First-principles data

## zinc-blende InSb (F-43m)
GGA-PBE results
mean atomic volume: 36.1 Å^3/atom
lab value: volume = 34.12 Å³/atom (diffraction)

## PbV2O6 (C2/m)
r2SCAN+rVV10 results
mean atomic volume: 12.2 Å^3/atom

## NiHfS2 (P-3m1)
r2SCAN+rVV10 results
mean atomic volume: 17.0 Å^3/atom

## Ti3B2Si (P63/mmc), (0001) biaxial strain, ε = -0.8%
GGA-PBE results
mean atomic volume: 13.0 Å^3/atom

## ScInGaN3 (P3m1), (0001) biaxial strain, ε = +1.5%
PET-MAD-S 1.6+D3(BJ) (machine-learned potential) results
mean atomic volume: 11.2 Å^3/atom

## ThTe2 (Fm-3m)
HSE results
mean atomic volume: 35.4 Å^3/atom

## Gd2SnO2Cl4 (P-3m1)
r2SCAN+rVV10 results
mean atomic volume: 22.7 Å^3/atom

## NbVCN (P3m1)
SevenNet-0 (machine-learned potential) results
mean atomic volume: 10.4 Å^3/atom

## YLuSi2O7 (C2)
GGA-PBEsol results
mean atomic volume: 12.7 Å^3/atom

## Th7In9 (I4/mmm)
GGA-PBE results
mean atomic volume: 28.4 Å^3/atom

## KCuS (Pnma)
HSE results
mean atomic volume: 32.2 Å^3/atom

## LiTaN2 (R-3m)
r2SCAN+rVV10 results
mean atomic volume: 10.3 Å^3/atom

## InAlN2 (P3m1)
GGA-PBE results
mean atomic volume: 13.3 Å^3/atom

## Au2CuAl (I-4m2)
SevenNet-l3i5 (machine-learned potential) results
mean atomic volume: 15.8 Å^3/atom

## HfNbGaC (R-3m)
r²SCAN results
mean atomic volume: 15.2 Å^3/atom

## NaGa2 (P4/nmm)
GGA-PBE results
mean atomic volume: 22.1 Å^3/atom